DFT results

At the r2SCAN meta-GGA level, Li2Ca3BiO6 [C2/m] shows an energy above hull of 80 meV/atom, a cohesive energy of 4.75 eV/atom, a density of 4.77 g/cm³ and a formation energy with spin-orbit coupling of -2.316 eV/atom. At the r2SCAN meta-GGA level, hexagonal Zn$_{3}$Ag$_{2}$Gd [P6/mmm] shows a colour CIELAB (L*) of 81, a colour CIELAB (a*) of 1, a colour CIELAB (b*) of 20 and a colour CIELAB (C*) of 20. According to DFT-LDA, monoclinic NbAs$_{2}$ [C2/m] (compare: mixture) has a volume in LDA of 17.39 Å³ per atom and a formation energy in LDA of -0.603 eV per atom. As measured, NbAs2 (C2/m) has a volume of 18.01 Å³/atom (295 K, diffraction). At the r2SCAN meta-GGA level, YAgO2 [P63/mmc] (at 600 K) shows a cubic forces at classical thermal displacements percent of harmonic of 27, a four phonon percent of heat carrying phonons scattering of 26 and a tunnelling percent of conductivity of 3. At the r²SCAN+rVV10 level, FeMo2Te4 [P1] shows a magnetisation of 0.002 T and a spin polarisation at Fermi level of 14 %. According to r2SCAN meta-GGA, NaInSnF6 [P42nm] has a calculated least direct gap with spin-orbit coupling of 4.00 eV. According to r2SCAN meta-GGA, monoclinic Mg$_{2}$Sr$_{11}$Si$_{10}$ [C2/m] has a mean Bader basin volume (Sr) of 21.8 Å³, a mean Bader basin volume (Mg) of 8.5 Å³ and a mean Bader basin volume (Si) of 38.2 Å³. According to r2SCAN meta-GGA, trigonal Sn$_{2}$ScBa$_{3}$O$_{9}$ [P-3m1] has a plasma frequency of 1.33 eV, a rms Fermi velocity of 1.56 ×10⁵ m/s, a resistivity times mean free path of 47.3 ×10⁻¹⁶ Ω m², a lowest plasma frequency of 1.27 eV, a highest plasma frequency of 1.36 eV and a resistivity times mean free path along best axis of 45.6 ×10⁻¹⁶ Ω m². At the r²SCAN with HSE06 band edges level, a Be vacancy ($\mathrm{V_{Be}}$) in tetragonal BeCd$_{3}$S$_{4}$ [I-42m] (remark: further charges may be stable) shows a transition level above valence band (+2/0) of 0.61 eV, a transition level below conduction band (+2/0) of 2.09 eV, a transition level above valence band (-1/-2) of 1.33 eV and a transition level below conduction band (-1/-2) of 1.38 eV. According to r²SCAN+rVV10 with HSE06 band edges, an In atom occupying a Cd lattice site ($\mathrm{In_{Cd}}$) in wurtzite CdTe [P6$_{3}$mc] (remark: further charges may be stable) has a transition level above valence band (+1/-1) of 1.59 eV and a transition level below conduction band (+1/-1) of 0.02 eV. According to r²SCAN+D3(BJ), Y3Sc2In2N7 [R3m] has a calculated widest gap near the Fermi level of 1.250 eV and a calculated gap between filled and empty levels of 1.250 eV. At the r²SCAN with spin–orbit coupling level, monoclinic ordered Cs$_{0.4}$Rb$_{0.6}$Cl [C2/m] shows a valence spin splitting of 0.00 meV, a valence spin splitting coefficient α of 0.00 eV Å, a conduction spin splitting of 0.00 meV and a conduction spin splitting coefficient α of 0.00 eV Å. At the vdW-DF-C09 level, α-B (uniaxial strain ε = +0.8% along [11-20]) shows a calculated band gap of 1.5 eV. In experiments on unstrained B (phase not stated), the band gap is 1.5 eV (0 K). According to r2SCAN meta-GGA, tetragonal Ru$_{2}$V$_{2}$Y [I4/mmm] has a field gradient Vzz (Y) of 1.88 ×10²¹ V/m², a field gradient's asymmetry (Y) of 0.00, a field gradient Vzz (V) of 3.22 ×10²¹ V/m², a field gradient's asymmetry (V) of 0.00, a quadrupole coupling size (V) of 4.04 MHz and a highest NQR line (V) of 0.867 MHz. At the r2SCAN meta-GGA level, orthorhombic Rh$_{5}$CoMo$_{2}$ [Amm2] shows an elastic constant (C11) of 503 GPa, an elastic constant (C12) of 159 GPa, an elastic constant (C13) of 191 GPa, an elastic constant (C22) of 493 GPa, an elastic constant (C23) of 169 GPa and an elastic constant (C33) of 468 GPa. According to r²SCAN+rVV10, tetragonal Bi$_{4}$La$_{5}$As [I4/mmm] has a wavelength (dip in reflectance) of 620 nm and a reflectance (dip in reflectance) of 35 %. According to r²SCAN+rVV10, trigonal Mg$_{2}$PbCl$_{6}$ [P-31m] has a hole mass (in the ab plane) of 2.0 m_e and a hole mass (along c) of 0.79 m_e. According to r2SCAN meta-GGA, tetragonal Ga$_{5}$RhSc [P4/mmm] has a superconducting gap of 0.027 meV, a London penetration depth of 44 nm, a coherence length of 4600 nm, a Sommerfeld coefficient with phonon enhancement of 6.0 mJ/(K² mol of formula units), a states of both spins at Fermi level of 0.27 per eV per atom and a plasma energy of 5.3 eV. At the r2SCAN meta-GGA level, tetragonal CoLuPO [P4/nmm] ((001) biaxial strain, ε = +0.75%) shows a lowest optical phonon at the zone centre (negative if imaginary) of 63.08 cm⁻¹. According to HSE06 hybrid DFT, MoRu6Co3 [P3m1] (+2% biaxial strain in the (10-10) plane) has a density of states within about 0.2 eV of the Fermi level of 0.547 states/eV per atom, a spin polarisation near the Fermi level of 3.67 % and a largest spin moment on one atom of 2.301 μB. At the r²SCAN with HSE06 band edges level, a Ca atom occupying a K lattice site ($\mathrm{Ca_{K}}$) in tetragonal KHF$_{2}$ (remark: further charges may be stable) shows a unpaired electrons (charge +1) of 0.00 and a unpaired electrons (charge 0) of 1. At the r²SCAN+rVV10 with HSE06 band edges level, a N atom occupying an O lattice site ($\mathrm{N_{O}}$) in orthorhombic MoZnTeO$_{6}$ [P2$_{1}$2$_{1}$2] (Wyckoff position 4c at (0.24, 0.18, 0.21), growth conditions giving the defect its lowest formation energy) (remark: further charges may be stable) shows a formation energy with Fermi level at valence band top (charge +3) of 0.41 eV, a formation energy with Fermi level at valence band top (charge +2) of 1.55 eV, a formation energy with Fermi level at valence band top (charge +1) of 2.65 eV, a formation energy with Fermi level at valence band top (charge 0) of 3.91 eV and a formation energy with Fermi level at valence band top (charge -1) of 5.24 eV. At the r²SCAN+rVV10 level, orthorhombic BiSr$_{2}$S$_{4}$ [Pbam] shows a mean Bader basin volume (Sr) of 18.9 Å³, a mean Bader basin volume (Bi) of 20.8 Å³ and a mean Bader basin volume (S) of 31.3 Å³. According to r²SCAN+U, tetragonal V$_{3}$CaO$_{6}$ [P4$_{2}$/nmc] has a nearest neighbours (V–O) of 1.87 Å and a nearest neighbours (Ca–O) of 2.32 Å. At the r²SCAN+U level, triclinic SnMnLaSrO$_{6}$ [P1] shows an elastic constant (C45) of -0.1 GPa, an elastic constant (C46) of -2.8 GPa and an elastic constant (C56) of 4.0 GPa. At the r²SCAN+rVV10 level, CaSeO4·2H2O [C2/c] shows a calculated layer band gap of 5.08 eV. At the r2SCAN meta-GGA level, tetragonal ScYN$_{2}$ [P4/mmm] shows a bulk modulus of 186 GPa. At the r2SCAN meta-GGA level, orthorhombic Ru$_{2}$FeP$_{3}$ [Pnma] shows a largest atomic moment of 1.65 μB, a magnetisation of 0.00 T, a size of the spin polarisation at Fermi level of 0.00 % and a lead of parallel spins over the best other order of -88 meV per magnetic atom. At the r²SCAN+rVV10 level, monolayer GaTe on Nb2CS2 shows a unrelaxed work of separation of 0.272 J/m², a spacing of 3.45 Å, a work function of the contact of 5.94 eV and a change of vacuum level on adding the sheet of -0.678 eV. At the r²SCAN+rVV10 level, Rb3Nb2S11 [P21/c] shows an electrons per atom (filled shells, Rb 4p) of 6.0, a band centre from the valence band top (filled shells, Rb 4p) of -10.58 eV, an electrons per atom (filled shells, Nb 4d) of 3.9, an electrons per atom (filled shells, S 3p) of 4.4 and a band centre from the valence band top (filled shells, S 3p) of -3.00 eV. According to HSE06 hybrid DFT, monoclinic ULi$_{3}$O$_{4}$ [P2/c] (remark: doubtful: it includes the strain energy of another functional's geometry) has a formation energy of -2.7 eV/atom. At the r2SCAN meta-GGA level, La3AgAu3 [Imm2] shows a formation energy of -0.8 eV/atom.